Formula	Symmetry	System	Functional	Remark	Calculated band gap [eV]	experiment
Au8InSn2	C2/m, No. 12	-	mBEEF	-	0.0	-
LiNbN2	R-3m	-	r2SCAN	-	1.2	-
anatase TiO2	I41/amd	+0.8% biaxial strain in the (001) plane	HSE06	-	3.5	unstrained TiO2 (anatase, I41/amd): band gap = 3.3 eV (298 K, stated as direct)
Li4CrMoO6	C2, No. 5	-	r2SCAN+U	-	1.6	-
Y3AlO6	Cmc21	-	r2SCAN	-	5.1	-
C20H28NiS6	P-1	-	r2SCAN+rVV10	-	0.7	-
CaMg2N2	P-3m1, No. 164	-	HSE06	-	3.2	band gap = 3.25 eV (powder, optical reflectance)
AgIrS2	R3m, No. 160	-	evGW0@PBEsol	-	0.6	-
Cs3YAc2Se6	C2/m, No. 12	-	r2SCAN+rVV10	-	2.5	-
MgNi2H3	Cmce	(110) surface, 4.0 Å film	HSE06	-	0.0	-
Ca2IrRhGa	C2, No. 5	-	r2SCAN+D3(BJ)-ATM	-	0.0	-
Ge2Si	Imma, No. 74	-	G0W0 with spin-orbit coupling	-	1.0	-
BiNbO4	Cmc21, No. 36	-1.5% (001) biaxial strain	HSE06	-	3.9	unstrained BiNbO4 (phase not stated): band gap = 2.6 eV
PbTiO3	Pm-3m, No. 221	at the lattice parameters of PbWO3	HSE06	-	2.8	-
Mn3W(PO4)6	R3, No. 146	-	r2SCAN+U	-	2.0	-
EuYSi2O7	C2, No. 5	-	r2SCAN	-	0.6	-
Cd5(BO3)3Cl	Cm, No. 8	-	HSE06	-	3.5	-
AlAsO4	P21, No. 4	-	HSE06	-	6.3	-
Cs3Na2PuBr9	P-3m1, No. 164	-	HSE06	-	1.0	-
GaAs5Se6Te3	P3m1, No. 156	-	B3LYP	-	0.9	-
RaPd2S4	P21/m	-	r2SCAN	-	1.1	-
Pr2WN4	Fddd, No. 70	-	HSE06	4f levels left out	2.1	-
Au2S	Pn-3m, No. 224	-	r2SCAN	-	2.4	-
Ni3Pt2	P-1, No. 2	-	HSE06	-	0.0	-
LiBSe2	I-42d, No. 122	at p = 1.5 GPa	HSE06	-	2.7	-
TaWAl	Fmm2	-	LDA	-	0.0	-
TmY2O3BrCl2	P-3m1, No. 164	-	HSE06	4f levels left out	5.0	-
PdZrTe2	P3m1, No. 156	-	HSE06	-	0.5	-
Ba3SrNb2O9	P-3m1, No. 164	-1.5% (10-10) biaxial strain	HSE06	-	4.5	-
La2NiSb	Pnma, No. 62	-	PBEsol+DMFT	-	0.0	-
Zr2CS MAX phase	P63/mmc, No. 194	-3% (10-10) biaxial strain	HSE03	-	0.0	unstrained Zr2CS (211 MAX phase, hexagonal, P63/mmc): band gap = 0 eV (metallic, no gap)
ordered IrSeBr0.5Cl0.5	Pmm2, No. 25	-	HSE06	-	0.7	-